Calculated properties

Sr2ScO2(BO3) in Ima2, no. 46
functional: HSEsol
calculated least direct gap: 5.80 eV
density: 4.63 g/cm³
energy above competing phases: 47 meV/atom

Fr2NaAsO4 in P21/m
functional: HSE
calculated least direct gap: 5.09 eV
calculated band gap with spin-orbit coupling: 5.05 eV
calculated least direct gap with spin-orbit coupling: 5.05 eV

EuMgSi2O6 in C2/c
functional: HSE
calculated least direct gap: 2.90 eV

CsTlSc2Br8 in R-3, no. 148
functional: r2SCAN+rVV10
calculated least direct gap: 3.97 eV
calculated band gap with spin-orbit coupling: 3.80 eV

V4Mo2O13 in P1
functional: r2SCAN+U
calculated least direct gap: 0.43 eV

Pb4(BO3)2(SO4) in P21/c, no. 14
functional: vdW-DF2
calculated least direct gap: 2.91 eV
experiment: band gap = 4.03 eV (monoclinic)

phosphorus trifluoride in P63mc, no. 186
functional: HSE06+D3
calculated least direct gap: 7.56 eV
density: 1.92 g/cm³

HfZr2Ni4Sb4 in I-42m, no. 121
functional: HSE
calculated least direct gap: 1.38 eV
calculated band gap with spin-orbit coupling: 0.82 eV
calculated least direct gap with spin-orbit coupling: 1.33 eV

RbLiGeF6 in P312
functional: HSE
calculated least direct gap: 8.76 eV
calculated band gap with spin-orbit coupling: 8.71 eV

Al(SCN)3 in P-31m, no. 162
functional: HSE
calculated least direct gap: 2.07 eV

MgCd2Te3 in Cc, no. 9
functional: HSEsol
calculated least direct gap: 2.07 eV
calculated band gap with spin-orbit coupling: 1.78 eV
density: 5.19 g/cm³
energy above competing phases: 2 meV/atom

LiCaMoO4Cl in P21/m, no. 11
functional: r²SCAN
calculated least direct gap: 4.57 eV

TlWOCl4 in C2/m
functional: HSE
calculated least direct gap: 0.75 eV

K3Cr2P3S12 in P21/c, no. 14
functional: optB88-vdW
remark: it relaxed far from the starting structure
calculated least direct gap: 1.59 eV

Rb2SmAcTe4 in P2/m, no. 10
functional: HSE
remark: 4f levels left out
calculated least direct gap: 2.21 eV
calculated band gap with spin-orbit coupling: 1.90 eV
calculated least direct gap with spin-orbit coupling: 1.92 eV

ilmenite-type lithium tantalate in R-3, no. 148
functional: HSE
calculated least direct gap: 6.13 eV
calculated band gap with spin-orbit coupling: 6.08 eV
calculated least direct gap with spin-orbit coupling: 6.12 eV
experiment: LiTaO3 (R3c): smallest direct gap = 4.9 eV (298 K), band gap = 4.7 eV

SrU2S5 in P21/c, no. 14
functional: HSE
calculated least direct gap: 1.67 eV

lithium orthoniobate in P2/c, no. 13
functional: HSE
calculated least direct gap: 5.55 eV
calculated band gap with spin-orbit coupling: 5.48 eV

barium platinate in P63cm, no. 185
functional: HSE
calculated least direct gap: 3.76 eV

CsRbGeBr4 in I4mm
functional: r2SCAN+rVV10
calculated least direct gap: 1.27 eV

spinel CdIn2O4 in Fd-3m, on the r2SCAN structure
functional: CAM-B3LYP
calculated least direct gap: 5.57 eV

icosahedral boron arsenide (B6As)
functional: HSE
calculated least direct gap: 3.55 eV
calculated band gap with spin-orbit coupling: 3.40 eV
experiment: band gap = 3.37 eV (294 K, photoluminescence); B6As (R-3m): smallest direct gap = 3.46 eV (film, room-temperature spectroscopic ellipsometry)

C2H4ONF in P-1, no. 2
functional: HSE
calculated least direct gap: 6.52 eV
calculated band gap with spin-orbit coupling: 6.43 eV

Li2Ba2AsP in P-6m2, no. 187
functional: HSE
calculated least direct gap: 1.61 eV
calculated band gap with spin-orbit coupling: 1.54 eV

Y2AlBN4 in I-4, no. 82
functional: HSE
calculated least direct gap: 2.99 eV
density: 5.08 g/cm³

Li2Sr6Cr2ON8 in P-1
functional: GW (G₀W₀@r2SCAN)
calculated least direct gap: 3.16 eV
quasiparticle weight at valence top: 0.74
calculated band gap with spin-orbit coupling: 3.13 eV
calculated least direct gap with spin-orbit coupling: 3.16 eV

Cu2ZnB2O6 in P21/c, no. 14
functional: HSE
calculated least direct gap: 4.01 eV

Ba2InTiSe5 in Cmc21, no. 36
functional: HSE
calculated least direct gap: 2.00 eV

strontium gallate in P21/c, no. 14
functional: HSE
calculated least direct gap: 4.93 eV
calculated band gap with spin-orbit coupling: 4.93 eV
experiment: SrGa2O4 (phase not stated): optical gap = 4.7 eV (optical absorption)

fresnoite-type Rb2V3O8
functional: HSE
calculated least direct gap: 2.94 eV

NaInZrBr6 in P-31c, no. 163
functional: HSE
calculated least direct gap: 2.38 eV
calculated band gap with spin-orbit coupling: 2.15 eV

YbPu(PO4)2 in C2, no. 5
functional: HSE
calculated least direct gap: 1.15 eV